First-principles data

crystal, symmetry, system, functional, remark, result, experiment
Mg2Zn2SSe3, Fmm2, 1 + 1 superlattice, HSE06, -, mean interatomic distance between magnesium and its 4 nearest neighbouring atoms 2.528 Å, -
BaCaZnTe3, Cmcm, -, HSE06 + spin-orbit coupling, -, intrinsic S at T = 900 K (DOS scattering model) -676 μV/K, -
Ac2NiSnO6, P21/c, -, r2SCAN+U, -, magnitude of the Ni spin magnetic moment with spin-orbit coupling 1.70 Bohr magnetons, -
HfWTi2C4, R3m, on the lattice of TaWTi2C4, PBEsol, -, lowest zone-centre optic mode frequency (negative when imaginary) 101.6 1/cm, -
BaCdSbH, P4/nmm, -, r2SCAN+rVV10, -, compression modulus 37 GPa, -
Zr2Au6Zn, C2/m, -, r2SCAN, -, "mean ε2 over 800–2500 nm (interband only, no Drude term) 31", -
CSbO3, R-3m, -, r2SCAN+D3(BJ), -, lowest zone-centre optic mode frequency (negative when imaginary) -158.9 1/cm, -
δ-GaSe, -, -, HSE06, -, computed E_g 1.9 eV, "GaSe (P63mc): band gap 3.0 eV (film, 2 layers, 77 K, scanning tunnelling spectroscopy)"
TiPd, P4/nmm, keeping the TiAu lattice, PBEsol, -, DOS within ~0.2 eV of E_F 1.132 states/eV per atom; Fermi velocity averaged over the Fermi surface 2.605 10⁵ m/s, -
tetragonal SnO2(100) on top of rhombohedral KLaO2(0001), -, -, r2SCAN+rVV10, -, work of separation (WoS) 0.54 J m-2; shortest nearest-neighbour distance across the interface 2.76 Å; interface dipole (ID) 3.98 eV, -
cubic GaP, -, O_P–Si_Ga complex, HSE06, O_P–Si_Ga(-2) has rearranged away from the named sites, net spin magnetic moment m_s at defect charge -2 0 Bohr magnetons, -
NaSbH2Cl8, C2/m, -, r2SCAN+rVV10, -, hole effective mass along b 4.3 m₀; effective mass of holes in the [101] direction 6.9 m₀; hole eff. mass (15° from [10−1]) 8.7 m₀, -
KNd(SO4)2·H2O, P21/c, -, r2SCAN, -, EFG tensor eigenvalue V_zz for K -1.66 ×10²¹ V/m²; electric field gradient asymmetry η at the potassium nucleus 0.34; unsigned quadrupole coupling constant (QCC) of K 2.42 MHz; max. NQR freq. (K) 1.23 MHz, -
MgInGaTe4, I-4, -, HSE06, -, computed E_g 2.2 eV, -
ZrS2Br2, C2/m, (001) in-plane biaxial strain of +2%, r2SCAN+D3(BJ)-ATM, -, strain energy 5.485 meV/atom; average in-plane stress (σ_xx + σ_yy)/2 (tensile > 0) 1.607 GPa, -
AlSbO4, R32, -, r2SCAN, -, ρ 2.91 g/cm^3; energy relative to the most stable decomposition products 348 meV/atom; cohesive energy 4.88 eV atom⁻¹, -
KZn(HPO4)(H2PO4)·H2O, P-1, -, r2SCAN, -, electron occupation of the 3p subshell per potassium atom 6.0; K 3p-band center vs. VBM (occupied states) -11.11 eV; electron occupation of the 3d subshell per zinc atom 9.9; Zn 3d-band center vs. VBM (occupied states) -3.77 eV; electron occupation of the 1s subshell per hydrogen atom 0.4; H 1s-band center vs. VBM (occupied states) -7.05 eV, -
CuNiH3, Pm-3m, -, RPA@r2SCAN, -, formation energy from the elements 0.3 eV atom⁻¹, -
C12H14N2O4S, Pc, -, r2SCAN+rVV10, -, mean Bader basin volume V_Bader of C 8.9 Å3; mean Bader basin volume V_Bader of H 5.7 Å3; mean Bader basin volume V_Bader of O 16.3 Å3; mean Bader basin volume V_Bader of N 12.8 Å3; mean Bader basin volume V_Bader of S 30.2 Å3, -
YbPtIn, P-62m, -, r2SCAN, -, average Yb Bader charge 1.44 e; average Pt Bader charge -1.65 e; average In Bader charge 0.21 e, -
LaScC2, P1, spin-paired calculation, r2SCAN+rVV10, -, formation energy from the elements -0.3 eV atom⁻¹, -
Ca2HfIr4Ge3, P-4m2, -, r2SCAN, -, "mean ε2 over 800–2500 nm (interband only, no Drude term) 24", -
K3AlF6, R-3, -, PBEsol+D3(BJ), -, atomic volume 15 Å³/atom, -
foordite (SnNb2O6), -, (001) in-plane biaxial strain of +4.5%, PBE0, -, computed E_g 3.4 eV, "unstrained SnNb2O6 (C2/c): optical gap 2.33 eV (roughly, with about 2.45 eV in most powders from a flux, at an unstated temperature, by diffuse reflectance)"